Reported measurements

In the laboratory, LaOF (β, R-3m, hexagonal axes, Z = 6) shows a cell volume of 287.2 Å³.

According to lab measurements, ThPt4Ge12 (filled skutterudite, Im-3, Z = 2) has a cell volume of 634.4 Å³.

In the laboratory, YH3 (P63/mmc, P63/mmc, Z = 2) shows a cell volume of 77.22 Å³.

According to lab measurements, TaTlGe3O9 (P-6c2, Z = 2, diffraction) has a cell volume of 434 Å³.

According to lab measurements, CoBP2HPbO9 (P-1, 30 atoms per cell, 293 K, diffraction) has a cell volume of 335.4 Å³.

In the laboratory, H5C6NCl2O (Pnma, 60 atoms per cell, 173 K, diffraction) shows a cell volume of 755.7 Å³.

In the laboratory, TiCo2O4 (inverse spinel, Fd-3m, 56 atoms per cell) shows a cell volume of 606.6 Å³.

According to lab measurements, AgCl (chlorargyrite, Fm-3m, Z = 4) has a cell volume of 171.3 Å³.

According to lab measurements, EuMg5 (P63/mmc, 36 atoms per cell, diffraction) has a cell volume of 1010 Å³.

According to lab measurements, Mo2B (tetragonal I4/mcm, I4/mcm, 12 atoms per cell, 0 K) has a cell volume of 145.8 Å³.

In the laboratory, AmS (NaCl type, Fm-3m, Z = 4, 298 K) shows a cell volume of 174.9 Å³.

In the laboratory, LiGaSe2 (I-42d, 16 atoms per cell, single crystal, 296 K, single-crystal X-ray diffraction) shows a cell volume of 368.9 Å³.

In the laboratory, BaPr2ZnS5 (I4/mcm, 36 atoms per cell, diffraction) shows a cell volume of 844.8 Å³.

According to lab measurements, C4H9O2N3 (Pna21, 72 atoms per cell, 298 K, diffraction) has a cell volume of 608.1 Å³.

In the laboratory, LiOH (tetragonal, P4/nmm, 6 atoms per cell) shows a cell volume of 54.82 Å³.

According to lab measurements, ErCuS2 (Pnma, Z = 4, diffraction) has a cell volume of 329.3 Å³.

In the laboratory, Tm2O2S (La2O3 type, P-3m1, 5 atoms per cell) shows a cell volume of 79.5 Å³.

According to lab measurements, NiIn2S4 (inverse spinel, Fd-3m, 56 atoms per cell) has a cell volume of 1153 Å³.

According to lab measurements, CsPbI3 (Pnma, Z = 4, 295 K, diffraction) has a cell volume of 890.2 Å³.

According to lab measurements, Cr2O3 (R-3c, hexagonal axes, Z = 6, powder XRD) has a cell volume of 289.5 Å³.

According to lab measurements, BaCrO4 (Pnma, 24 atoms per cell, diffraction) has a cell volume of 369.1 Å³.

According to lab measurements, CsGa7 (R-3m, hexagonal axes, Z = 6, diffraction) has a cell volume of 1102 Å³.

According to lab measurements, Ge2Pt (Pnnm, Z = 2, diffraction) has a cell volume of 104.4 Å³.

According to lab measurements, BiO2 (C2/c, 24 atoms per cell, diffraction) has a cell volume of 335.4 Å³.